Computed values

c-boron monophosphide (BP), at 5 GPa
functional: PET-OMAD-S (machine-learned potential)
mean linear thermal expansion coefficient at 300 K: 2.486 10⁻⁶/K
mean Grüneisen parameter at 300 K: 0.611
heat capacity at constant pressure at 300 K: 29.50 J/(mol K)
entropy at 298.15 K: 20.98 J/(mol K)
experimental value: BP (F-43m) at ambient pressure: linear thermal expansion coefficient = 2.94 10⁻⁶/K (300 K, handbook value); BP (zincblende, F-43m) at ambient pressure: heat capacity = 30.25 J/(mol K) (298.15 K), standard entropy = 26.8 J/(mol K) (298.15 K)

B1 lead monosulfide (PbS), started as Pmmn
functional: LDA
mean linear thermal expansion coefficient at 300 K: 15.85 10⁻⁶/K
heat capacity at constant pressure at 300 K: 49.52 J/(mol K)
entropy at 298.15 K: 85.98 J/(mol K)
experimental value: linear thermal expansion coefficient = 20 10⁻⁶/K (298 K), heat capacity = 49.191 J/(mol K) (298 K), standard entropy = 91.3 J/(mol K) (cubic, 298 K)

SrGaGeH (space group No. 156)
functional: PBEsol
mean linear thermal expansion coefficient at 300 K: 14.59 10⁻⁶/K
mean Grüneisen parameter at 300 K: 1.227
heat capacity at constant pressure at 300 K: 78.64 J/(mol K)
entropy at 298.15 K: 114.56 J/(mol K)

altaite (lead monotelluride) (PbTe), at 3 GPa
functional: LDA
mean linear thermal expansion coefficient at 300 K: 11.49 10⁻⁶/K
mean Grüneisen parameter at 300 K: 1.624
heat capacity at constant pressure at 300 K: 50.00 J/(mol K)
entropy at 298.15 K: 101.60 J/(mol K)
experimental value: PbTe (Fm-3m) at ambient pressure: linear thermal expansion coefficient = 20.4 10⁻⁶/K (300 K), heat capacity = 50.5 J/(mol K) (298 K), standard entropy = 110.04 J/(mol K); PbTe (rocksalt, Fm-3m) at ambient pressure: Grüneisen parameter = 2.03 (temperature-independent value, diffraction)

CaPbTe₂ (space group No. 123)
functional: PBEsol
mean linear thermal expansion coefficient at 300 K: 21.30 10⁻⁶/K
mean Grüneisen parameter at 300 K: 2.180
heat capacity at constant pressure at 300 K: 101.92 J/(mol K)
entropy at 298.15 K: 194.04 J/(mol K)

rocksalt strontium monoxide (SrO)
functional: PBE
mean linear thermal expansion coefficient at 300 K: 14.29 10⁻⁶/K
mean Grüneisen parameter at 300 K: 1.699
heat capacity at constant pressure at 300 K: 46.26 J/(mol K)
entropy at 298.15 K: 56.90 J/(mol K)
experimental value: linear thermal expansion coefficient = 13.9 10⁻⁶/K (293 to 1473 K), Grüneisen parameter = 1.74, heat capacity = 45.14 J/(mol K) (rock salt, 298 K), standard entropy = 54.4 J/(mol K) (298.15 K, evaluated compilation)

cubic cadmium(II) selenide (CdSe) (space group No. 216)
functional: PBEsol
mean linear thermal expansion coefficient at 300 K: 3.823 10⁻⁶/K
mean Grüneisen parameter at 300 K: 0.426
heat capacity at constant pressure at 300 K: 48.18 J/(mol K)
entropy at 298.15 K: 86.06 J/(mol K)
experimental value: CdSe (P63mc): linear thermal expansion coefficient = 3.8 10⁻⁶/K (300 K); CdSe (hexagonal, P63mc): standard entropy = 83.3 J/(mol K) (298 K); CdSe (wurtzite (α), P63mc): heat capacity = 49.43 J/(mol K) (298.15 K)

Ti₂MoB₆ (space group No. 166)
functional: PBEsol
mean linear thermal expansion coefficient at 300 K: 5.201 10⁻⁶/K
mean Grüneisen parameter at 300 K: 1.478
heat capacity at constant pressure at 300 K: 138.42 J/(mol K)
entropy at 298.15 K: 95.31 J/(mol K)

rocksalt lanthanum monophosphide (LaP) (space group No. 225)
functional: PBEsol
mean linear thermal expansion coefficient at 300 K: 9.126 10⁻⁶/K
mean Grüneisen parameter at 300 K: 1.456
heat capacity at constant pressure at 300 K: 47.80 J/(mol K)
entropy at 298.15 K: 66.50 J/(mol K)
experimental value: heat capacity = 44.36 J/(mol K) (single crystal, 300 K, relaxation calorimetry)

cubic plumbous fluoride (PbF2)
functional: PBEsol
mean linear thermal expansion coefficient at 300 K: 25.43 10⁻⁶/K
mean Grüneisen parameter at 300 K: 2.573
heat capacity at constant pressure at 300 K: 75.00 J/(mol K)
entropy at 298.15 K: 110.52 J/(mol K)
experimental value: linear thermal expansion coefficient = 29 10⁻⁶/K (β, 300 K), Grüneisen parameter = 2.08 (fluorite, thermal expansion data), heat capacity = 17.75 cal/(mol K) (β, 298 K), standard entropy = 114.4 J/(mol K) (beta, 298.15 K)

HfNb₃C₄ (space group No. 221)
functional: PET-OMAD-S (machine-learned potential)
mean linear thermal expansion coefficient at 300 K: 6.521 10⁻⁶/K
mean Grüneisen parameter at 300 K: 1.875
heat capacity at constant pressure at 300 K: 151.52 J/(mol K)
entropy at 298.15 K: 153.12 J/(mol K)

LaZn (space group No. 221), at 2 GPa
functional: PBEsol
mean linear thermal expansion coefficient at 300 K: 9.115 10⁻⁶/K
mean Grüneisen parameter at 300 K: 0.969
heat capacity at constant pressure at 300 K: 50.64 J/(mol K)
entropy at 298.15 K: 94.18 J/(mol K)

aluminium (Al) (space group No. 225), at 5 GPa
functional: PBEsol
mean linear thermal expansion coefficient at 300 K: 14.59 10⁻⁶/K
mean Grüneisen parameter at 300 K: 1.871
heat capacity at constant pressure at 300 K: 23.07 J/(mol K)
entropy at 298.15 K: 24.49 J/(mol K)
experimental value: Al (Fm-3m) at ambient pressure: linear thermal expansion coefficient = 25 10⁻⁶/K, Grüneisen parameter = 2.17 (298 K, from thermal expansion data), heat capacity = 24.3 J/(mol K) (at STP), standard entropy = 28.3 J/(mol K) (298.15 K, evaluated compilation)

B1 indium mononitride (InN)
functional: PET-OMAD-S (machine-learned potential)
mean linear thermal expansion coefficient at 300 K: 12.78 10⁻⁶/K
mean Grüneisen parameter at 300 K: 2.347
heat capacity at constant pressure at 300 K: 43.72 J/(mol K)
entropy at 298.15 K: 48.22 J/(mol K)
experimental value: InN (P63mc): standard entropy = 10.4 cal/(mol K) (298.15 K); InN (wurtzite, P63mc): linear thermal expansion coefficient = 3.8 10⁻⁶/K (298 K), heat capacity = 41.2 J/(mol K) (300 K)

elemental rhodium (Rh) (space group No. 225), at 20 GPa
functional: LDA
mean linear thermal expansion coefficient at 300 K: 5.246 10⁻⁶/K
mean Grüneisen parameter at 300 K: 2.099
heat capacity at constant pressure at 300 K: 23.91 J/(mol K)
entropy at 298.15 K: 27.46 J/(mol K)
experimental value: Rh (Fm-3m) at ambient pressure: linear thermal expansion coefficient = 8.3 10⁻⁶/K (273 to 373 K), heat capacity = 25.5 J/(mol K) (293 K, listed as c_v); Rh (fcc, Fm-3m) at ambient pressure: Grüneisen parameter = 2.2, standard entropy = 7.53 cal/(mol K)

body-centered cubic strontium (Sr)
functional: PBEsol
mean linear thermal expansion coefficient at 300 K: 25.24 10⁻⁶/K
mean Grüneisen parameter at 300 K: 1.181
heat capacity at constant pressure at 300 K: 26.23 J/(mol K)
entropy at 298.15 K: 54.58 J/(mol K)
experimental value: Sr (Fm-3m): linear thermal expansion coefficient = 23 10⁻⁶/K, Grüneisen parameter = 1, heat capacity = 26.4 J/(mol K) (298 K); Sr (α, Fm-3m): standard entropy = 52.3 J/(mol K) (298 K)

Rh₂AlZn (space group No. 123)
functional: PET-OMAD-S (machine-learned potential)
mean linear thermal expansion coefficient at 300 K: 9.945 10⁻⁶/K
mean Grüneisen parameter at 300 K: 1.965
heat capacity at constant pressure at 300 K: 93.20 J/(mol K)
entropy at 298.15 K: 113.08 J/(mol K)

zincblende zinc monoselenide (ZnSe)
functional: LDA
mean linear thermal expansion coefficient at 300 K: 6.510 10⁻⁶/K
mean Grüneisen parameter at 300 K: 0.776
heat capacity at constant pressure at 300 K: 47.32 J/(mol K)
entropy at 298.15 K: 70.88 J/(mol K)
experimental value: linear thermal expansion coefficient = 7.8 10⁻⁶/K (sphalerite), Grüneisen parameter = 0.75 (high-temperature value, thermal expansion), heat capacity = 49 J/(mol K) (sphalerite), standard entropy = 16.8 cal/(mol K) (298 K)

zincblende zinc monoxide (ZnO)
functional: PET-OMAD-S (machine-learned potential)
mean linear thermal expansion coefficient at 300 K: 3.330 10⁻⁶/K
mean Grüneisen parameter at 300 K: 0.503
heat capacity at constant pressure at 300 K: 40.44 J/(mol K)
entropy at 298.15 K: 45.78 J/(mol K)
experimental value: ZnO (P63mc): Grüneisen parameter = 0.81; ZnO (hexagonal, P63mc): heat capacity = 40.2 J/(mol K) (single crystal); ZnO (zincite, P63mc): linear thermal expansion coefficient = 4 10⁻⁶/K, standard entropy = 43.64 J/(mol K) (298 K)

B1 zirconium(III) nitride (ZrN)
functional: PBEsol
mean linear thermal expansion coefficient at 300 K: 6.070 10⁻⁶/K
mean Grüneisen parameter at 300 K: 1.774
heat capacity at constant pressure at 300 K: 39.86 J/(mol K)
entropy at 298.15 K: 37.18 J/(mol K)
experimental value: linear thermal expansion coefficient = 7.2 10⁻⁶/K (mean), heat capacity = 40.22 J/(mol K) (296.7 K, corrected for impurities), standard entropy = 9.29 cal/(mol K) (298 K, S298 - S0, without zero-point entropy)

ordered Mo₀.₂₅W₀.₇₅ (space group No. 225)
functional: PBEsol
mean linear thermal expansion coefficient at 300 K: 4.567 10⁻⁶/K
mean Grüneisen parameter at 300 K: 1.704
heat capacity at constant pressure at 300 K: 24.03 J/(mol K)
entropy at 298.15 K: 31.79 J/(mol K)

rock-salt HfC (space group Fm-3m)
functional: PBEsol
mean linear thermal expansion coefficient at 300 K: 5.272 10⁻⁶/K
mean Grüneisen parameter at 300 K: 1.578
heat capacity at constant pressure at 300 K: 37.92 J/(mol K)
entropy at 298.15 K: 39.16 J/(mol K)
experimental value: linear thermal expansion coefficient = 6.6 10⁻⁶/K (fcc), heat capacity = 37.4 J/(mol K) (B1), standard entropy = 9.85 cal/(mol K) (298 K)

ZrNi2Si2 (space group Fmmm)
functional: PBEsol
mean linear thermal expansion coefficient at 300 K: 8.408 10⁻⁶/K
mean Grüneisen parameter at 300 K: 1.705
heat capacity at constant pressure at 300 K: 111.50 J/(mol K)
entropy at 298.15 K: 122.25 J/(mol K)

MgAgBi (space group No. 216)
functional: PET-OMAD-S (machine-learned potential)
mean linear thermal expansion coefficient at 300 K: 21.55 10⁻⁶/K
mean Grüneisen parameter at 300 K: 2.068
heat capacity at constant pressure at 300 K: 75.69 J/(mol K)
entropy at 298.15 K: 132.93 J/(mol K)

BaZn (space group No. 166)
functional: PBEsol
mean linear thermal expansion coefficient at 300 K: 19.94 10⁻⁶/K
mean Grüneisen parameter at 300 K: 1.114
heat capacity at constant pressure at 300 K: 51.46 J/(mol K)
entropy at 298.15 K: 107.16 J/(mol K)

B2 cobalt monoaluminide (CoAl) (space group No. 221)
functional: PBEsol
mean linear thermal expansion coefficient at 300 K: 9.189 10⁻⁶/K
mean Grüneisen parameter at 300 K: 1.673
heat capacity at constant pressure at 300 K: 43.92 J/(mol K)
entropy at 298.15 K: 41.94 J/(mol K)
experimental value: standard entropy = 54.4 J/(mol K) (cubic, 298 K)

KLiS (space group No. 129)
functional: PBEsol
mean linear thermal expansion coefficient at 300 K: 26.48 10⁻⁶/K
mean Grüneisen parameter at 300 K: 1.357
heat capacity at constant pressure at 300 K: 69.90 J/(mol K)
entropy at 298.15 K: 86.73 J/(mol K)

ordered AuAl₁.₅Ga₀.₅ (space group No. 224)
functional: PET-OMAD-S (machine-learned potential)
mean linear thermal expansion coefficient at 300 K: 12.13 10⁻⁶/K
mean Grüneisen parameter at 300 K: 1.668
heat capacity at constant pressure at 300 K: 70.98 J/(mol K)
entropy at 298.15 K: 99.63 J/(mol K)

B2 LuMg
functional: PET-OMAD-S (machine-learned potential)
mean linear thermal expansion coefficient at 300 K: 14.59 10⁻⁶/K
mean Grüneisen parameter at 300 K: 1.286
heat capacity at constant pressure at 300 K: 48.42 J/(mol K)
entropy at 298.15 K: 80.60 J/(mol K)

body-centered cubic molybdenum (Mo), at 7.5 GPa
functional: PBEsol
mean linear thermal expansion coefficient at 300 K: 4.216 10⁻⁶/K
mean Grüneisen parameter at 300 K: 1.512
heat capacity at constant pressure at 300 K: 23.59 J/(mol K)
entropy at 298.15 K: 27.72 J/(mol K)
experimental value: Mo (Im-3m) at ambient pressure: linear thermal expansion coefficient = 5.2 10⁻⁶/K (293 to 473 K), Grüneisen parameter = 1.58, heat capacity = 24.1 J/(mol K) (298.15 K, evaluated compilation), standard entropy = 28.7 J/(mol K) (298.15 K, evaluated compilation)

Rb (space group Im-3m), at 6 GPa
functional: PET-OMAD-S (machine-learned potential)
mean linear thermal expansion coefficient at 300 K: 2.117 10⁻⁶/K
mean Grüneisen parameter at 300 K: 0.135
heat capacity at constant pressure at 300 K: 24.71 J/(mol K)
entropy at 298.15 K: 55.20 J/(mol K)
experimental value: Rb (Im-3m) at ambient pressure: linear thermal expansion coefficient = 90 10⁻⁶/K (295 K), Grüneisen parameter = 1.48 (298 K, from expansion, compressibility and heat capacity), heat capacity = 31 J/(mol K) (298 K); Rb (bcc, Im-3m) at ambient pressure: standard entropy = 76.8 J/(mol K) (298 K)

ordered Li₂Se₀.₅S₀.₅ (space group No. 123)
functional: PET-OMAD-S (machine-learned potential)
mean linear thermal expansion coefficient at 300 K: 28.08 10⁻⁶/K
mean Grüneisen parameter at 300 K: 1.454
heat capacity at constant pressure at 300 K: 66.54 J/(mol K)
entropy at 298.15 K: 68.58 J/(mol K)